Task: estimate the PET-OMAD-S (machine-learned potential) result for WTaNb2C2 in P3m1 (remark: without LO-TO splitting).
Answer: ω_max(Γ) 662 1/cm

Task: estimate the DFT-PBEsol result for Cr3Al in Fm-3m (remark: doubtful; without LO-TO splitting).
Answer: ω_max(Γ) 384 1/cm

Q: What does DFT-r2SCAN give for CaPdAu4 in F-43m (remark: without LO-TO splitting)?
A: The ω_max(Γ) is 228 1/cm.

Task: estimate the MACE-MPA-0+D3(BJ) (machine-learned potential) result for ordered In0.5Ga2.5BSb4 in R3m (-3% axial strain along [11-20] at fixed cross-section) (remark: without LO-TO splitting).
Answer: ω_max(Γ) 492 1/cm

Q: What does PET-OMAD-S (machine-learned potential) give for ordered SnS0.25Te0.75 in R-3m (+2% axial strain along [11-20] at fixed cross-section) (remark: without LO-TO splitting)?
A: The ω_max(Γ) is 176 1/cm.

Q: What does DFT-PBEsol give for V3SiO in Cmcm (remark: without LO-TO splitting)?
A: The ω_max(Γ) is 636 1/cm.

Task: estimate the DFT-r2SCAN result for In4GeO8 in C2/m (remark: without LO-TO splitting).
Answer: ω_max(Γ) 729 1/cm

Q: What does DFT-r2SCAN give for LiAgAl2Se4 in I-42m (remark: without LO-TO splitting)?
A: The ω_max(Γ) is 411 1/cm.

Task: estimate the DFT-PBEsol result for CuAgZnGeS4 in I-4 (strained +3.38% in shear between [110] and [001]) (remark: without LO-TO splitting).
Answer: ω_max(Γ) 363 1/cm

Q: What does DFT-r2SCAN give for Nb2RuPtSn2 in I-42d (remark: without LO-TO splitting)?
A: The ω_max(Γ) is 238 1/cm.

Task: estimate the GFN1-xTB (tight binding) result for ordered In0.25Al0.75P0.75As0.25 in Pm (using the GaAl3P3As cell parameters) (remark: without LO-TO splitting).
Answer: ω_max(Γ) 429 1/cm

Task: estimate the DFT (LDA) result for carbon dioxide in P42/mnm (at 4 gigapascals) (remark: without LO-TO splitting).
Answer: ω_max(Γ) 2395 1/cm
Measurements on CO2 (alpha-CO2 (cubic), Pa-3) find a highest zone-centre phonon of 2344 cm⁻¹ (film, 65 K, infrared transmission spectroscopy).

Q: What does DFT-r2SCAN give for ScPtP in Pnma (remark: without LO-TO splitting)?
A: The ω_max(Γ) is 383 1/cm.

Q: What does DFT-HSE06 give for La3As2Bi in P-3m1 (using the Y3As2Bi cell parameters) (remark: without LO-TO splitting)?
A: The ω_max(Γ) is 216 1/cm.

Q: What does DFT-PBEsol give for V3Cu2 in I4/mmm (at 9 gigapascals) (remark: without LO-TO splitting)?
A: The ω_max(Γ) is 338 1/cm.

Task: estimate the DFT-r2SCAN result for AgIrTeO6 in P-31c (remark: without LO-TO splitting).
Answer: ω_max(Γ) 651 1/cm